Computed values

ZnNi4Zr in F-43m, no. 216 / r²SCAN / shear modulus μ 77.7 GPa / Young's modulus (Y) 205 GPa / negative ratio of transverse to axial strain 0.32 / crystal density 8.60 g/cm^3 / bulk modulus of elasticity 188 GPa / Ranganathan–Ostoja-Starzewski anisotropy index 0.21
FeYSr2O5 in Cmc21, no. 36 / r2SCAN+U / shear modulus μ 55.6 GPa / Young's modulus (Y) 140 GPa / negative ratio of transverse to axial strain 0.26 / crystal density 5.13 g/cm^3 / bulk modulus of elasticity 92.8 GPa / Ranganathan–Ostoja-Starzewski anisotropy index 0.39
Ga5RuSc6 in Cmmm, no. 65 / r²SCAN / shear modulus μ 48.9 GPa / Young's modulus (Y) 125 GPa / negative ratio of transverse to axial strain 0.28 / crystal density 5.49 g/cm^3 / bulk modulus of elasticity 96.0 GPa / Ranganathan–Ostoja-Starzewski anisotropy index 2.0
Mn5LaSr4O13 in Pm, no. 6 / r2SCAN+U / shear modulus μ 80.7 GPa / Young's modulus (Y) 202 GPa / negative ratio of transverse to axial strain 0.25 / crystal density 5.60 g/cm^3 / bulk modulus of elasticity 132 GPa / Ranganathan–Ostoja-Starzewski anisotropy index 0.14
Y2CoCu in P21/m / r²SCAN / shear modulus μ 20.9 GPa / Young's modulus (Y) 56.5 GPa / negative ratio of transverse to axial strain 0.35 / crystal density 5.88 g/cm^3 / bulk modulus of elasticity 62.2 GPa / Ranganathan–Ostoja-Starzewski anisotropy index 0.55
stannite CZTS / r²SCAN / shear modulus μ 31.9 GPa / Young's modulus (Y) 84.1 GPa / negative ratio of transverse to axial strain 0.32 / crystal density 4.60 g/cm^3 / bulk modulus of elasticity 77.4 GPa / Ranganathan–Ostoja-Starzewski anisotropy index 0.94; vs measured: density 4.54 g/cm³ (kesterite, powder, measured density, not X-ray, direct density measurement); Cu2ZnSnS4 (ordered kesterite, I-4): bulk modulus 74 GPa (300 K, high-pressure powder XRD)
Pb3Sr2O8 in C2/m, no. 12 / r²SCAN / shear modulus μ 35 GPa / Young's modulus (Y) 93 GPa
ReAlGe in P4/nmm / r²SCAN / shear modulus μ 161 GPa / Young's modulus (Y) 383 GPa
MgSr2P2 in Cmc21, no. 36 / r2SCAN+rVV10 / shear modulus μ 31.4 GPa / Young's modulus (Y) 77.6 GPa / negative ratio of transverse to axial strain 0.23 / crystal density 3.26 g/cm^3 / bulk modulus of elasticity 48.2 GPa / Ranganathan–Ostoja-Starzewski anisotropy index 0.34
RuGaSr4O8 in Cmmm, no. 65 / r²SCAN / shear modulus μ 71.5 GPa / Young's modulus (Y) 181 GPa / negative ratio of transverse to axial strain 0.27 / crystal density 5.66 g/cm^3 / bulk modulus of elasticity 129 GPa / Ranganathan–Ostoja-Starzewski anisotropy index 0.03
BaBAsO5 in P3121, no. 152 / r²SCAN / shear modulus μ 44 GPa / Young's modulus (Y) 113 GPa
K16ZnO2(CN2)7 in C2/m / r2SCAN+rVV10 / shear modulus μ 14 GPa / Young's modulus (Y) 38 GPa